[r2SCAN + spin-orbit coupling] Zr₄CoSi in P4/mcc, tetragonal: orbital moment of Co for c-axis magnetisation = 0.044 Bohr magnetons, Co orbital moment for magnetization along the a axis = 0.037 Bohr magnetons
[a hybrid's calculation of manganese's light (HSE06 ΔSCF on r2SCAN+U's structure, scaled to measurement)] calcium hexafluorosilicate (CaSiF₆) in Pn-3, cubic: photon energy of Mn(II) emission = 2.5 eV
[r2SCAN+rVV10] SrLaCuTeSe₂ in Cmcm, orthorhombic: electron effective mass along a = 0.40 m₀, electron effective mass along the c axis = 1.0 m₀, effective mass of electrons along the crystallographic b axis = 1.5 m₀
[r2SCAN with the coupling to phonons] Sc5SiSe4 in I4/m: electronic heat capacity coefficient calculated with r2SCAN, after any correction for spin-orbit interaction = 15.66 mJ/(mol K²)
[dielectric-dependent PBE0] amorphous Y₂O₃ in contact with InGaAs₂ (remark: a learned potential made the glass; this method failed its lab check): theoretical gate dielectric bandgap = 5.464 eV
[MACE-MPA-0 (machine-learned potential)] Ta₄CrC₄ in I4/m, tetragonal (remark: without LO-TO splitting): highest phonon wavenumber at q = 0 (without LO–TO splitting) = 702 cm⁻¹
[HSE] Cs2ScBr5 in I4mm: theoretical smallest valence-to-conduction band separation at the same k-point = 4.83 eV, theoretical energy gap including spin-orbit interaction = 4.77 eV
[HSE] CrRh2O6 in P42/mnm: theoretical single-spin-channel band gap = 2.76 eV